Simulation summary

FrRa2SbBr2 in P-3m1 by r2SCAN+rVV10, harmonic → edge wavenumber ratio ν_high/ν_low for the first gap in the r2SCAN lattice vibration spectrum (1 in the absence of a gap) 1, zero-point energy (r2SCAN) 11.9 meV/atom, r2SCAN phonon entropy S_ph(298 K) 339.6 J/(mol K)
K2Nb2Si3O12 in P2_13 by a learned potential, harmonic, at constant volume, on a structure that the potential relaxed and DFT didn't → lattice specific heat C_v at 298 K (harmonic phonons, ML potential) 329 J/(mol K)
indium(II) telluride-II (InTe) by PET-OMAD-S (machine-learned potential) → average linear thermal expansion coefficient at 300 K 24.21 ppm/K, heat-capacity-weighted average of the mode Grüneisen parameters at 300 K 2.339, C_P(T = 300 K) 51.72 J/(mol K), entropy at 298.15 K 100.84 J/(mol K) [expt.: InTe (I4/mcm): heat capacity 50.68 J/(mol K) (298.15 K, adiabatic calorimetry), standard entropy 25.26 cal/(mol K) (298 K)]
Sc2AlIn5 in I4/mmm by PET-OMAD-S (machine-learned potential) → average linear thermal expansion coefficient at 300 K 18.95 ppm/K, heat-capacity-weighted average of the mode Grüneisen parameters at 300 K 2.180, C_P(T = 300 K) 199.36 J/(mol K), entropy at 298.15 K 311.84 J/(mol K)
Na4P2O7 in P2_12_12_1 by PET-MAD, harmonic, at constant volume, on a structure that the potential relaxed and DFT didn't → lattice specific heat C_v at 298 K (harmonic phonons, ML potential) 233 J/(mol K) [expt.: heat capacity 241.12 J/(mol K) (298 K)]
KSnAs in P6_3mc by PBEsol → lowest Γ-point phonon frequency excluding acoustic modes (imaginary reported as negative) 33.91 1/cm, average linear thermal expansion coefficient at 300 K 17.43 ppm/K, linear thermal expansivity normal to the c-axis at 300 K 10.62 ppm/K, CTE ∥ c at 300 K 31.06 ppm/K, heat-capacity-weighted average of the mode Grüneisen parameters at 300 K 1.108, C_P(T = 300 K) 73.74 J/(mol K)
full-Heusler LuNi2Sn by PBEsol → lowest Γ-point phonon frequency excluding acoustic modes (imaginary reported as negative) 100.6 1/cm, average linear thermal expansion coefficient at 300 K 14.72 ppm/K, heat-capacity-weighted average of the mode Grüneisen parameters at 300 K 2.284, C_P(T = 300 K) 101.24 J/(mol K), entropy at 298.15 K 158.92 J/(mol K)
SrCaRh2Si4 in Amm2, element: Rh by a learned potential, harmonic, on a structure that the potential relaxed and DFT didn't → upper edge divided by lower edge of the lowest-frequency gap in the phonon spectrum computed with a machine-learning force field (1 without a gap) 1, ZPE (MLIP) 38.5 meV/atom, vibrational contribution to the entropy at T = 298 K (ML potential) 236.0 J/(mol K), average vibrational frequency of Rh from a machine-learning potential 145 1/cm, single-axis rms vibrational amplitude of rhodium at 298 K with a machine learning interatomic potential 0.094 angstrom
cubic K2Sn2O3 by self-consistent phonons (a learned potential corrected by r2SCAN, on DFT's structure as the potential relaxed it when warm) → onset temperature of phonon stability (SCPH, ML potential corrected to r²SCAN) 0.0 K, static frequency of the softest cell-doubling mode at 300 K (SCPH, r2SCAN-corrected potential) 41 1/cm, static frequency of the lowest Γ-point optical phonon at 300 K from SCPH with an r2SCAN-corrected potential 77 1/cm, SCPH static frequency of the lowest Γ-point optical mode (if polar) at 300 K with an r2SCAN-corrected MLIP 77 1/cm, lowest static mode wavenumber in the superlattice at 300 K from SCPH using an r2SCAN-corrected machine-learned force field 35 1/cm, lattice vibrational entropy at T = 300 K (SCPH, ML force field corrected to r2SCAN) 217.7 J/(mol K)
MgIrGe in Pnma, element: Ge by a learned potential, harmonic, at constant volume, on a structure that the potential relaxed and DFT didn't → lattice specific heat C_v at 298 K (harmonic phonons, ML potential) 69.6 J/(mol K)
CdSe (cadmium(II) selenide) in Cmc2_1 by PBEsol → average linear thermal expansion coefficient at 300 K 2.698 ppm/K, heat-capacity-weighted average of the mode Grüneisen parameters at 300 K 0.299, C_P(T = 300 K) 48.16 J/(mol K), entropy at 298.15 K 86.78 J/(mol K) [expt.: CdSe (P63mc): linear thermal expansion coefficient 3.8 10⁻⁶/K (300 K); CdSe (hexagonal, P63mc): standard entropy 83.3 J/(mol K) (298 K); CdSe (hexagonal, point group 6mm, P63mc): heat capacity 49.4 J/(mol K) (single crystal, 298 K)]
CaBe3O4 in Ama2 by a learned potential, harmonic, at constant volume, on a structure that the potential relaxed and DFT didn't → lattice specific heat C_v at 298 K (harmonic phonons, ML potential) 117.6 J/(mol K)